Calculated properties

RhPt7 [Fm-3m]
functional: DFT (r2SCAN)
volume: 15 Å^3/atom

tetragonal MnFe2Pt2Co [P4/mmm]
functional: PET-OMat-S (machine-learned potential)
volume: 13 Å^3/atom

orthorhombic iron disilicide
functional: DFT (r2SCAN)
volume: 12 Å^3/atom
observed: volume = 12.54 Å³/atom (diffraction)

rhombohedral AlMgZnSbO6 [R3]
functional: DFT (r2SCAN)
volume: 10 Å^3/atom

orthorhombic MgV2O5 [Cmcm], uniaxial strain ε = +2.4% along [001]
functional: PET-OMat-S (machine-learned potential)
volume: 13 Å^3/atom

tetragonal K2TlScCl6 [P4/mmm]
functional: PET-OMAD-S (machine-learned potential)
volume: 32 Å^3/atom

CsPuSnCl6 [C2]
functional: r²SCAN+rVV10
volume: 36 Å^3/atom

hexagonal manganese carbodiimide [P6_3/mmc]
functional: SevenNet-l3i5 (machine-learned potential)
remark: not the ground state
volume: 12 Å^3/atom

Li2Sn3Br8 [C2/m]
functional: HSEsol
volume: 32 Å^3/atom

orthorhombic Al5Si [Cmmm]
functional: DFT (r2SCAN)
volume: 16 Å^3/atom

tetragonal MgCuZnCdSe4 [I-4]
functional: DFT-LDA
volume: 24 Å^3/atom

Nb4N5 [I4/m], +1.5% uniaxial strain along [100]
functional: MACE-MPA-0 (machine-learned potential)
volume: 12 Å^3/atom
observed: unstrained Nb4N5 (I4/m): volume = 11.28 Å³/atom (diffraction)